Simulation summary

Crystal & Symmetry & Case & Functional & Result & measured \\
\hline
omega-titanium & - & at 12 GPa & GGA-PBEsol & elastic stiffness coefficient c$_{33}$ 321.2 GPa; elastic stiffness coefficient c$_{44}$ 61.30 GPa; Voigt-Reuss-Hill Poisson ratio ν$_{VRH}$ 0.307; longitudinal sound velocity v$_l$ (polycrystalline) 6.933 km s⁻¹; transverse sound velocity v$_t$ of the polycrystalline aggregate 3.656 km s⁻¹; θ$_D$ from the mean sound velocity 493.1 K & Ti (P6/mmm) at ambient pressure: C33 = 228.4 GPa (300 K, measured polycrystal stiffness), C44 = 70.5 GPa (300 K, measured polycrystal stiffness); Ti (hcp, P63/mmc) at ambient pressure: Poisson's ratio = 0.321, longitudinal speed of sound = 6260 m/s, or 6.26 km/s, Debye temperature = 425 K (calorimetric, low-temperature limit, critically evaluated); Ti (phase not stated) at ambient pressure: transverse speed of sound = 3125 m/s (polycrystal, 293 K, isotropic, unbounded solid) \\
Tl2GeI4 & P21212 & - & r²SCAN & mean refractive index change per unit pressure 176.95 10⁻³ per GPa; maximum stress-optic coefficient 111.34 per TPa; largest longitudinal-mode acousto-optic figure of merit 1310.24 10⁻¹⁵ s³/kg; largest Brillouin scattering figure of merit n⁷p²/ρv 6085.3 10⁻⁹ m² s/kg & - \\